Calculated properties

BiSb(BO3)2 in Pc; DFT-r2SCAN; calculated E_gap: 4.07 eV
monoclinic MgSnSiGeN4 in Cm; HSE06@PBE; calculated smallest direct gap: 2.471 eV
KBa4Sb3O in I4/mcm; r2SCAN+rVV10; formation enthalpy: -1.58 eV atom⁻¹
Cs2Au in Fm-3m; DFT-r2SCAN; plasma energy (minimum over polarisation directions): 2.05 eV; flat-surface solar absorptance: 64 %; plasmonic FOM (−Re ε/Im ε) at 633 nm: 1.53; reflectivity at 633 nm: 57 %; daylight transmittance at a film thickness of 10 nm: 94 %
fluorite-type platinum dialuminide in Fm-3m, +3% biaxial strain in the (110) plane; PET-OMAD-S (machine-learned potential); lowest Γ-point phonon frequency excluding acoustic modes (imaginary reported as negative): 214.9 cm-1
tetragonal Ba2RuO6B in P4bm, double counting: following, kelvin: 600; PBEsol+DMFT at 600 K; magnetic-ion PDOS normalized to the total DOS at the poorer DMFT gap edge (0 when the gap is absent or determined by a wide band): 0.0 %
KZnBi in P4/nmm; r2SCAN+rVV10; crystallographic density D_x: 5.79 g/cc; energy relative to competing phases: 19 meV per atom; E_coh: 2.06 eV atom⁻¹; density of states at the Fermi energy: 0.153 per eV per atom
tetragonal GaInY2N4 (gallium indium yttrium nitride) in P4/mmm; PET-MAD-S 1.6 (machine-learned potential); lowest Γ-point phonon frequency excluding acoustic modes (imaginary reported as negative): -230.5 cm-1
tetragonal YMn2B2 (yttrium manganese boride) in I4/mmm; DFT-r2SCAN; bulk elastic modulus: 122 GPa
orthorhombic intermetallic BaAl2 in Imma; DFT-r2SCAN; calculated E_gap: 0.00 eV
LuPt2O4 in I41/a; DFT-r2SCAN; formation enthalpy: -1.79 eV atom⁻¹
anatase TiO2 in I41/amd; GFN1-xTB (tight binding); mean atomic volume: 10.2 Å3/atom [observed: volume 11.35 Å³/atom (298 K, diffraction)]
tetragonal Ga2GeTe in I-42d; r2SCAN+rVV10; mean atomic volume: 26.2 Å3/atom
trigonal Bi2HgTe3 (bismuth mercury telluride) in P-3m1; r2SCAN+rVV10; crystallographic density D_x: 8.37 g/cc; energy relative to competing phases: 32 meV per atom; E_coh: 2.42 eV atom⁻¹; density of states at the Fermi energy: 0.02 per eV per atom
GaAs, doped with 10^19.7 cm⁻³ Be, grown at 800 °C with anion share 0.5; HSE (33% exact exchange) defect energies in mass action (remark: in holes, at the solubility limit); log10 doping limit (cm⁻³): 19.95
monoclinic ordered In0.5Al1.5O3 in Cm; DFT-PBE; lowest Γ-point phonon frequency excluding acoustic modes (imaginary reported as negative): 119.1 cm-1
NaCuMn2O6 in Cm; r2SCAN+rVV10; bulk elastic modulus: 76 GPa
CuAlSiTe4 in I-4, (001) surface, against: TiO2; r2SCAN+rVV10; VBM depth below vacuum (semi-local functional): 4.66 eV; CBM depth below vacuum (semi-local functional): 3.97 eV
tetragonal intermetallic TiRhIrAl in P4mm; DFT-r2SCAN; bulk resistivity × MFP, basal plane: 7.792 10⁻¹⁶ Ω m²; ρλ figure of merit for c-axis transport: 37.87 10⁻¹⁶ Ω m²
orthorhombic RuOBr2 in Immm; DFT-r2SCAN; crystallographic density D_x: 5.28 g/cc; energy relative to competing phases: -34 meV per atom; E_coh: 3.66 eV atom⁻¹
Sr7Ca5Cd4 in P4mm; DFT-r2SCAN; mean atomic volume: 40.5 Å3/atom
sphalerite-type cadmium selenide, -1.6% biaxial strain in the (001) plane; DFT-PBEsol; crystallographic density D_x: 5.684 g/cc; mean distance to the closest neighbouring atom: 2.629 Å; distance from cadmium to the closest atom in its first coordination shell: 2.629 Å; longest Cd–X distance (X = first-shell neighbor): 2.629 Å; lattice strain Δd/d_0 of the (001) planes: 2.289 % [observed: unstrained CdSe (zincblende, F-43m): density 5.74 g/cm³ (300 K)]
monoclinic Be4MgTeSe4 in P21; HSEsol; total magnetic moment per atom: 0.00 μB/atom
NiI in Fm-3m; DFT-PBE; N(E) within ~0.2 eV of E_F: 0.839 states/eV per atom; mean Fermi speed: 5.496 10⁵ m/s; direction-averaged Drude plasma frequency: 6.165 eV; direction-averaged resistivity scaling figure of merit (ρ_0λ): 8.148 10⁻¹⁶ Ω m²